Computed values

- matlockite-type lead fluorobromide: r²SCAN0 isotropic shear modulus 17.9 GPa, isotropic Young's modulus 46.5 GPa, isotropic Poisson's ratio 0.300, elastic constant C11 80.2 GPa, elastic constant C12 39.3 GPa, elastic constant C13 32.1 GPa
- palmierite-type strontium phosphate: optB88-vdW isotropic shear modulus 48.6 GPa, isotropic Young's modulus 125 GPa, isotropic Poisson's ratio 0.282, elastic constant C11 156 GPa, elastic constant C12 63.8 GPa, elastic constant C13 55.2 GPa
- LiH (space group Fm-3m): optB88-vdW isotropic shear modulus 42.7 GPa, isotropic Young's modulus 91.6 GPa, isotropic Poisson's ratio 0.0721, elastic constant C11 79.5 GPa, elastic constant C12 13.8 GPa, elastic constant C13 13.8 GPa [lab value: shear modulus = 35.9 GPa (polycrystal, 298 K, 6Li isotope, ultrasound), Young's modulus = 79.3 GPa (polycrystal, 298 K, 7Li isotope, Voigt average of single-crystal constants, ultrasound), Poisson's ratio = 0.089 (powder, ultrasonic pulse-echo), C11 = 65.31 GPa (single crystal, 298 K, natural Li isotopes, adiabatic), C12 = 14.93 GPa (single crystal, 298 K, 7Li isotope, adiabatic)]
- Mg3Al2Si3O12 (space group Ia-3d): HSE06+D3 isotropic shear modulus 98.3 GPa, isotropic Young's modulus 250 GPa, isotropic Poisson's ratio 0.272, elastic constant C11 315 GPa, elastic constant C12 117 GPa, elastic constant C13 117 GPa [lab value: shear modulus = 92 GPa (pyrope, garnet, single crystal, 298 K), Poisson's ratio = 0.27 (pyrope, 298 K), C11 = 296.2 GPa (pyrope, garnet, single crystal, 298 K), C12 = 117 GPa (pyrope, garnet, single crystal, 298 K)]